Within r2SCAN+rVV10, BaSrS2 (R-3m) (temp. 600 K) is found to have a lattice thermal conductivity along the a axis of 2.8 W/(m·K), a κ_L along b of 2.8 W/(m·K) and a LTC along the c-axis of 2.9 W/(m·K).
Zr2Pd2GaSb (I-42d) (temp. 300 K) was studied in r2SCAN, where its phonon thermal conductivity (κ_ph) equals 12 W/(m·K), its phonon thermal conductivity of the isotopically pure crystal equals 12 W/(m·K), its lattice thermal conductivity κ_L for 100 nm grains equals 6.5 W/(m·K), its lattice thermal diffusivity equals 6.0 mm²/s, its C_V equals 1.93 MJ/(m³ K) and its heat-capacity-weighted phonon–phonon linewidth in per cent of frequency equals 0.41.
Within r2SCAN, Mg30CdZnO32 (P4/mmm) (temp. 300 K) is found to have a phonon thermal conductivity (κ_ph) of 22 W/(m·K), a phonon thermal conductivity of the isotopically pure crystal of 23 W/(m·K), a lattice thermal conductivity κ_L for 100 nm grains of 9.7 W/(m·K), a lattice thermal diffusivity of 6.7 mm²/s, a C_V of 3.28 MJ/(m³ K) and a heat-capacity-weighted phonon–phonon linewidth in per cent of frequency of 0.92.
InSiSe3 (P-31m) (temp. 600 K) was studied in r2SCAN+rVV10, where its lattice thermal conductivity along the a axis equals 2.1 W/(m·K), its κ_L along b equals 2.1 W/(m·K) and its LTC along the c-axis equals 0.78 W/(m·K).
Within r2SCAN+U, ZnVSiO5 (P-1) (temp. 300 K) is found to have a lattice thermal conductivity along the a axis of 4.4 W/(m·K), a κ_L along b of 4.4 W/(m·K) and a LTC along the c-axis of 4.3 W/(m·K).
Within r2SCAN+rVV10, WMoTe3Se (P3m1) (temp. 300 K) is found to have a lattice thermal conductivity along the a axis of 31 W/(m·K), a κ_L along b of 31 W/(m·K) and a LTC along the c-axis of 1.1 W/(m·K).
NiO2 (R-3m) (at 600 K) was studied in r2SCAN+U+rVV10, where its lattice thermal conductivity along the a axis equals 170 W/(m·K), its κ_L along b equals 170 W/(m·K) and its LTC along the c-axis equals 2.6 W/(m·K).
orthorhombic inverse perovskite Sr3SiO (temp. 300 K) was studied in r2SCAN+rVV10, where its lattice thermal conductivity along the a axis equals 2.8 W/(m·K), its κ_L along b equals 2.7 W/(m·K) and its LTC along the c-axis equals 2.9 W/(m·K).
Ca2Al2Se5 (P-3m1) (at 300 K) was studied in r2SCAN+rVV10, where its phonon thermal conductivity (κ_ph) equals 7.9 W/(m·K), its phonon thermal conductivity of the isotopically pure crystal equals 8.3 W/(m·K), its lattice thermal conductivity κ_L for 100 nm grains equals 5.0 W/(m·K), its lattice thermal diffusivity equals 5.3 mm²/s, its C_V equals 1.49 MJ/(m³ K) and its heat-capacity-weighted phonon–phonon linewidth in per cent of frequency equals 1.0.
Al5O3N3 (Pmm2) (temp. 300 K) was studied in r2SCAN, where its lattice thermal conductivity along the a axis equals 140 W/(m·K), its κ_L along b equals 36 W/(m·K) and its LTC along the c-axis equals 65 W/(m·K).
La4Si2O7S3 (I4_1/amd) (temp. 600 K) was studied in r2SCAN, where its lattice thermal conductivity along the a axis equals 1.2 W/(m·K), its κ_L along b equals 1.2 W/(m·K) and its LTC along the c-axis equals 0.86 W/(m·K).
barium selenite (BaSeO3) (P2_1/m) (temp. 300 K) was studied in r2SCAN, where its phonon thermal conductivity (κ_ph) equals 2.1 W/(m·K), its phonon thermal conductivity of the isotopically pure crystal equals 2.1 W/(m·K), its lattice thermal conductivity κ_L for 100 nm grains equals 1.6 W/(m·K), its lattice thermal diffusivity equals 1.1 mm²/s, its C_V equals 1.90 MJ/(m³ K) and its heat-capacity-weighted phonon–phonon linewidth in per cent of frequency equals 3.8.
Zn2CoWO6 (R3) (temp. 300 K) was studied in r2SCAN+U, where its phonon thermal conductivity (κ_ph) equals 2.3 W/(m·K), its phonon thermal conductivity of the isotopically pure crystal equals 2.3 W/(m·K), its lattice thermal conductivity κ_L for 100 nm grains equals 1.9 W/(m·K), its lattice thermal diffusivity equals 0.75 mm²/s, its C_V equals 3.01 MJ/(m³ K) and its heat-capacity-weighted phonon–phonon linewidth in per cent of frequency equals 5.2.
Rh2O3(III)-type indium oxide (temp. 300 K) was studied in r2SCAN, where its phonon thermal conductivity (κ_ph) equals 9.6 W/(m·K), its phonon thermal conductivity of the isotopically pure crystal equals 9.7 W/(m·K), its lattice thermal conductivity κ_L for 100 nm grains equals 5.3 W/(m·K), its lattice thermal diffusivity equals 3.6 mm²/s, its C_V equals 2.64 MJ/(m³ K) and its heat-capacity-weighted phonon–phonon linewidth in per cent of frequency equals 1.9. In the lab, In2O3 (cubic, Ia-3) shows a thermal conductivity of 13.09 W/(m K) (single crystal, 298 K).
La2NI3 (C2/m) (temp. 600 K) was studied in r2SCAN+rVV10, where its κ_L along b equals 1.4 W/(m·K).
iron indium sulfide (FeIn2S4) (I-42m) (temp. 600 K) was studied in r2SCAN+rVV10, where its lattice thermal conductivity along the a axis equals 3.6 W/(m·K), its κ_L along b equals 3.6 W/(m·K) and its LTC along the c-axis equals 3.3 W/(m·K).
CsSmS2 (R-3m) (temp. 300 K) was studied in r2SCAN+rVV10, where its lattice thermal conductivity along the a axis equals 4.0 W/(m·K), its κ_L along b equals 4.0 W/(m·K) and its LTC along the c-axis equals 2.7 W/(m·K).
Within r2SCAN+U, MgNi2TeO6 (P21/c) (at 300 K) is found to have a phonon thermal conductivity (κ_ph) of 2.3 W/(m·K), a phonon thermal conductivity of the isotopically pure crystal of 2.3 W/(m·K), a lattice thermal conductivity κ_L for 100 nm grains of 1.9 W/(m·K), a lattice thermal diffusivity of 0.78 mm²/s, a C_V of 2.97 MJ/(m³ K) and a heat-capacity-weighted phonon–phonon linewidth in per cent of frequency of 6.3.
NiPd3S4 (P4_2/m) (temp. 300 K) was studied in r2SCAN, where its phonon thermal conductivity (κ_ph) equals 22 W/(m·K), its phonon thermal conductivity of the isotopically pure crystal equals 23 W/(m·K), its lattice thermal conductivity κ_L for 100 nm grains equals 8.9 W/(m·K), its lattice thermal diffusivity equals 10 mm²/s, its C_V equals 2.17 MJ/(m³ K) and its heat-capacity-weighted phonon–phonon linewidth in per cent of frequency equals 0.39.
Within r2SCAN, Dy2O2(CN2) (P-3m1) (temp. 300 K) is found to have a phonon thermal conductivity (κ_ph) of 9.2 W/(m·K), a phonon thermal conductivity of the isotopically pure crystal of 9.2 W/(m·K), a lattice thermal conductivity κ_L for 100 nm grains of 6.4 W/(m·K), a lattice thermal diffusivity of 4.2 mm²/s, a C_V of 2.17 MJ/(m³ K) and a heat-capacity-weighted phonon–phonon linewidth in per cent of frequency of 1.8.
Ca3HfZr2N6 (C2/m) (temp. 600 K) was studied in r2SCAN, where its phonon thermal conductivity (κ_ph) equals 4.2 W/(m·K), its phonon thermal conductivity of the isotopically pure crystal equals 4.2 W/(m·K), its lattice thermal conductivity κ_L for 100 nm grains equals 3.4 W/(m·K), its lattice thermal diffusivity equals 1.4 mm²/s, its C_V equals 2.95 MJ/(m³ K) and its heat-capacity-weighted phonon–phonon linewidth in per cent of frequency equals 5.4.
Within r2SCAN+U, YTiO3 (Cc) (temp. 300 K) is found to have a phonon thermal conductivity (κ_ph) of 5.1 W/(m·K), a phonon thermal conductivity of the isotopically pure crystal of 5.1 W/(m·K), a lattice thermal conductivity κ_L for 100 nm grains of 3.3 W/(m·K), a lattice thermal diffusivity of 2.0 mm²/s, a C_V of 2.54 MJ/(m³ K) and a heat-capacity-weighted phonon–phonon linewidth in per cent of frequency of 2.2.
Within r2SCAN, AgSnTeO6 (C2/c) (temp. 300 K) is found to have a phonon thermal conductivity (κ_ph) of 7.2 W/(m·K), a phonon thermal conductivity of the isotopically pure crystal of 7.3 W/(m·K), a lattice thermal conductivity κ_L for 100 nm grains of 4.7 W/(m·K), a lattice thermal diffusivity of 3.0 mm²/s, a C_V of 2.40 MJ/(m³ K) and a heat-capacity-weighted phonon–phonon linewidth in per cent of frequency of 1.0.
Within r2SCAN, In2Ti2O7 (C2/m) (temp. 600 K) is found to have a lattice thermal conductivity along the a axis of 3.4 W/(m·K), a κ_L along b of 3.0 W/(m·K) and a LTC along the c-axis of 3.1 W/(m·K).
MnSc2Se4 (Fd-3m) (temp. 600 K) was studied in r2SCAN, where its phonon thermal conductivity (κ_ph) equals 2.9 W/(m·K), its phonon thermal conductivity of the isotopically pure crystal equals 2.9 W/(m·K), its lattice thermal conductivity κ_L for 100 nm grains equals 1.9 W/(m·K), its lattice thermal diffusivity equals 1.7 mm²/s, its C_V equals 1.66 MJ/(m³ K) and its heat-capacity-weighted phonon–phonon linewidth in per cent of frequency equals 3.0.
Within r2SCAN+rVV10, BaIn2Se4 (I422) (temp. 600 K) is found to have a phonon thermal conductivity (κ_ph) of 0.96 W/(m·K), a phonon thermal conductivity of the isotopically pure crystal of 0.96 W/(m·K), a lattice thermal conductivity κ_L for 100 nm grains of 0.82 W/(m·K), a lattice thermal diffusivity of 0.72 mm²/s, a C_V of 1.33 MJ/(m³ K) and a heat-capacity-weighted phonon–phonon linewidth in per cent of frequency of 4.9.
MgNi4O8 (R-3m) (temp. 600 K) was studied in r2SCAN+U, where its phonon thermal conductivity (κ_ph) equals 14 W/(m·K), its phonon thermal conductivity of the isotopically pure crystal equals 15 W/(m·K), its lattice thermal conductivity κ_L for 100 nm grains equals 10 W/(m·K), its lattice thermal diffusivity equals 4.0 mm²/s, its C_V equals 3.60 MJ/(m³ K) and its heat-capacity-weighted phonon–phonon linewidth in per cent of frequency equals 1.5.
Within r2SCAN, Ba2Nb2O7 (C2/m) (temp. 300 K) is found to have a phonon thermal conductivity (κ_ph) of 2.0 W/(m·K), a phonon thermal conductivity of the isotopically pure crystal of 2.0 W/(m·K), a lattice thermal conductivity κ_L for 100 nm grains of 1.7 W/(m·K), a lattice thermal diffusivity of 1.2 mm²/s, a C_V of 1.62 MJ/(m³ K) and a heat-capacity-weighted phonon–phonon linewidth in per cent of frequency of 5.1.
Within r2SCAN+rVV10, Ba3BiO3Cl3 (Pnma) (temp. 300 K) is found to have a lattice thermal conductivity along the a axis of 1.1 W/(m·K), a κ_L along b of 1.2 W/(m·K) and a LTC along the c-axis of 0.53 W/(m·K).
ErS2 (P2_1/c) (temp. 300 K) was studied in r2SCAN, where its lattice thermal conductivity along the a axis equals 2.5 W/(m·K), its κ_L along b equals 2.8 W/(m·K) and its LTC along the c-axis equals 2.6 W/(m·K).
pucherite (bismuth vanadate) (temp. 300 K) was studied in r2SCAN, where its lattice thermal conductivity along the a axis equals 1.5 W/(m·K), its κ_L along b equals 0.84 W/(m·K) and its LTC along the c-axis equals 1.7 W/(m·K). In experiments on BiVO4 (C2/c), the thermal conductivity is 1.74 W/(m K) (polycrystal, 96% dense, 295 K, laser flash diffusivity with DSC heat capacity).
NiPdF6 (R-3) (temp. 600 K) was studied in r2SCAN+U, where its phonon thermal conductivity (κ_ph) equals 5.9 W/(m·K), its phonon thermal conductivity of the isotopically pure crystal equals 5.9 W/(m·K), its lattice thermal conductivity κ_L for 100 nm grains equals 4.8 W/(m·K), its lattice thermal diffusivity equals 1.8 mm²/s, its C_V equals 3.33 MJ/(m³ K) and its heat-capacity-weighted phonon–phonon linewidth in per cent of frequency equals 4.4.